First-principles data

[DFT-PBEsol] rutile titanium dioxide, -0.75% biaxial strain in the (100) plane: elastic strain energy = 1.222 meV/atom, half-trace of the in-plane stress tensor (compression negative) = -2.305 GPa
[DFT (r2SCAN)] TiCd [P4/nmm], +3% biaxial strain in the (001) plane: product of resistivity and electron mean free path in the ab plane = 15.30 10⁻¹⁶ Ω m², ρλ along the c-axis = 15.04 10⁻¹⁶ Ω m², half-trace of the in-plane stress tensor (compression negative) = 3.709 GPa
[DFT (LDA)] Cu2ZrSn [P6_3/mmc]: ρ = 8.75 g/cm³, density of states at the Fermi level = 0.22 per eV per atom
[r2SCAN, from the optical spectrum] HfI [P4/nmm]: Drude plasma energy ħω_p = 3.39 eV
[DFT-PBE] VCoSi [F-43m]: formation energy from the elements = -0.55 eV atom⁻¹
[DFT (r2SCAN)] ordered Sn0.125Si0.875 [R3], on the lattice of GeSi7: computed band gap = 0.00 eV
[r2SCAN+rVV10] NaNH2 [Ama2]: ρ = 1.86 g/cm³, formation energy ΔEcp relative to the most competing phases = 12 meV/atom, E_coh per atom = 3.07 eV atom⁻¹; vs experiment: NaNH2 (Fddd): density 1.39 g/cm³ (298 K)
[DFT (r2SCAN)] Cu3Au-type HfRh3: volume per atom = 15.0 Å³/atom; vs experiment: volume 14.96 Å³/atom (diffraction)
[r2SCAN+rVV10] Ta2CN2 [R-3m]: magnetic moment per atom = 0.00 μ_B/atom
[DFT (r2SCAN)] YTe2 [P4/nmm]: ρ = 6.48 g/cm³, formation energy ΔEcp relative to the most competing phases = 71 meV/atom, E_coh per atom = 4.23 eV atom⁻¹, density of states at the Fermi level = 0.16 per eV per atom
[rVV10] Sn2GeZnO4 [Pm], 2D slab, 2 layers: energy of cleavage = 0.43 J m-2
[r2SCAN+U] Cs3FeF6 [Fm-3m]: site magnetic moment (max.) = 4.09 μ_B, μ_0M_s = 0.00 T, energy by which FM order is favored over the best competing order = -1 meV per magnetic atom
[hybrid DFT (HSE06)] KRe3O2N4 [Amm2]: computed min. direct gap = 1.14 eV
[r2SCAN+rVV10] rocksalt potassium iodide: ρ = 3.21 g/cm³, formation energy ΔEcp relative to the most competing phases = -277 meV/atom, E_coh per atom = 2.88 eV atom⁻¹; vs experiment: density 3.13 g/cm³ (B1), cohesive energy 2.7 eV per atom
[r2SCAN+rVV10] Si2(OH)3F5 [P1]: magnetic moment per atom = 0.00 μ_B/atom
[vdW-DF-cx] fluorite-type LuH2 [Fm-3m], +0.75% biaxial strain in the (001) plane: lowest zone-centre optic mode frequency (negative when imaginary) = 995.3 cm^-1